Computed values

1. Al2 Co1 Ir2 Ni1 V2 (space group P-4m2): r2SCAN ε2^inter(3 eV) 28, ε2^inter(5 eV) 8.8
2. AsS (space group Cmc21): rev-vdW-DF2 formation energy 0.02 eV atom⁻¹; vs experimental value: AsS (realgar, P21/c): formation enthalpy = -30.9 kJ/mol, or -0.16 eV/atom (298.15 K)
3. Ga3 In1 P3 Sb1 (space group P3m1), at a pressure of 2 GPa: SOGGA average volume per atom 22.5 A^3/atom
4. Cu2 P1 Ti1 (space group I41/amd): r2SCAN total e–ph coupling constant 0.46, relative contribution of the three lowest phonon branches to λ 13 %, superconducting critical temperature Tc 0.92 K, anisotropic superconducting transition temperature 2.6 K, Tc (McMillan) 1.1 K, critical temperature Tc estimated with the Allen–Dynes equation 1.1 K
5. C7H8BiBr3Te (space group P21/c): r2SCAN+rVV10 Bader partial charge averaged over Bi sites 1.34 e, Bader partial charge averaged over C sites -0.13 e, Bader partial charge averaged over H sites 0.08 e, Bader partial charge averaged over Te sites 0.67 e, Bader partial charge averaged over Br sites -0.56 e
6. Ba1 Ni1 O6 Se2 (space group Pnma): r2SCAN+U calculated energy band gap 4.12 eV
7. Co1 Ge1 N1 S2 (space group Pc): r2SCAN+rVV10 average volume per atom 16.7 A^3/atom
8. Be1 Te1 (space group P42/mnm): HSE06 calculated energy band gap 2.67 eV; vs experimental value: Be1 Te1 (zincblende, F-43m): band gap = 2.7 eV
9. Cd1 Hg1 Se2 (space group R3m): Stillinger-Weber (force field) average volume per atom 27.9 A^3/atom
10. Ca1 F8 Li2 Mo1 (space group I-4): r2SCAN+U effective hole mass parallel to the ab plane 5.3 mₑ, hole effective mass along the c axis 30 mₑ
11. EuRh2As2 (space group I4/mmm): r2SCAN dNN(Rh–As) 2.45 angstrom, dNN(Eu–As) 3.24 angstrom
12. Cl1 O12 P3 Pb5 (space group P63/m): HSEsol a-axis length 9.962 angstrom, unit-cell edge length c 7.250 angstrom; vs experimental value: a = 9.97, c = 7.32 Å (apatite)
13. Al3 Ru1 Sn2 Y3 (space group P-62m): r2SCAN 11 component of the elastic stiffness tensor in Voigt notation 130 GPa, 12 component of the elastic stiffness tensor in Voigt notation 43.0 GPa, 13 component of the elastic stiffness tensor in Voigt notation 59.5 GPa, 33 component of the elastic stiffness tensor in Voigt notation 172 GPa, 44 component of the elastic stiffness tensor in Voigt notation 79.7 GPa
14. Ba2 Cu3 Li1 O6 (space group Fmmm), (111)-oriented surface, top layer a half layer of Cu, then O, from the bulk band edges: HSE06 VBM depth below vacuum 5.39 eV
15. B4 Ta1 V3 (space group Pm): PBEsol DOS within ~0.4 eV of EF 0.314 states/eV per atom, ΔE relative to the Cm configuration -4.688 meV atom⁻¹
16. B1 O3 Sb1 Sr3 (space group P63/mmc), free holes: r2SCAN with spin–orbit coupling Seebeck coefficient α for a doping density of 1e+18/cm³ at 900 K 807 uV/K, Seebeck coefficient α for a doping density of 1e+19/cm³ at 900 K 609 uV/K, Seebeck coefficient α for a doping density of 1e+20/cm³ at 900 K 412 uV/K, Seebeck coefficient α for a doping density of 1e+21/cm³ at 900 K 222 uV/K
17. Ca2 Cu1 Ga1 Ni1 (space group Imm2): r2SCAN incompressibility 58 GPa
18. Pb5MgTi2Nb2O15 (space group Cm): r2SCAN distance to the convex hull 14 meV atom⁻¹, cohesive energy of the solid 5.62 eV atom⁻¹, mass density 7.98 g cm⁻³, formation energy per atom including spin-orbit coupling -2.332 eV atom⁻¹
19. Au4 Ba3 Sb4 (space group C2/m): r2SCAN+rVV10 density of states at the Fermi level with spin-orbit coupling 0.19 per eV per atom
20. Dy1 I3 O9 (space group P21/c), O vacancy, 4e site (0.22, 0.21, 0.82), in equilibrium with the decomposition products of the host: r2SCAN with HSE06 band edges (remark: further charges may be stable) formation energy (EF = Eg/2) 1.71 eV
21. Co4 Pd1 Pt3 (space group Cm): PBEsol shortest Pt nearest-neighbour distance 2.574 angstrom, d_max from Pt to its first coordination shell 2.871 angstrom
22. B2 Eu1 Os1 Rh1 (space group F222), Eu-151 Mossbauer data: r2SCAN site-averaged isomer shift δIS (rel. to EuF3) -6.2 mm/s
23. ZnRuO4 (space group P2/c), interstitial N: r2SCAN (remark: may include the filling of a band, with the framework broken) binding energy of an extra nitrogen atom to the host lattice -2.07 eV
24. As1 Ba6 Bi2 Sb1 (space group P21/c): r2SCAN+rVV10 magnitude of CQ(Sb) 106 MHz, highest-frequency Sb NQR line 31.0 MHz, principal component of the electric field gradient at the arsenic site 4.11 ×10²¹ V/m², As quadrupolar asymmetry parameter ηQ 0.45, magnitude of CQ(As) 30.9 MHz, highest-frequency As NQR line 16.0 MHz